Formula, Symmetry, Method, Result, experimental value
intermetallic SrCaSn, Pnma, HSE06 with spin-orbit coupling, "HSE06 band-gap energy (SOC included) 0.64 eV; VBM spin splitting (HSE06) 0.000 meV; HSE06 valence-band-edge Rashba constant 0.00 eV Å; spin splitting at the bottom of the conduction band with the HSE06 hybrid functional 0.000 meV; αR (CBM, HSE06) 0.00 eV Å; valley splitting energy at the top of the valence band with the HSE06 hybrid functional 0.000 meV", -
Sb2Te2Se, R3m, HSE06 with spin-orbit coupling, HSE06 band-gap energy (SOC included) 0.20 eV; VBM spin splitting (HSE06) 67 meV; HSE06 valence-band-edge Rashba constant 0.68 eV Å; fraction of the valence-band-edge spin texture along a single axis (HSE06) 50 %; overall single-axis fraction of the VBM spin texture (HSE06) 50 %; spin splitting at the bottom of the conduction band with the HSE06 hybrid functional 46 meV, "Sb2Te2Se (alloy, R-3m): band gap = 0.24 eV (300 K, infrared transmission)"
Ag3Al2Te4I, I-4m2, HSE06 with spin-orbit coupling, "HSE06 band-gap energy (SOC included) 1.29 eV; VBM spin splitting (HSE06) 1 meV; HSE06 valence-band-edge Rashba constant 0.13 eV Å; spin splitting at the bottom of the conduction band with the HSE06 hybrid functional 1 meV; αR (CBM, HSE06) 0.16 eV Å; fraction of the CBM spin texture along a single axis (HSE06) 50 %", -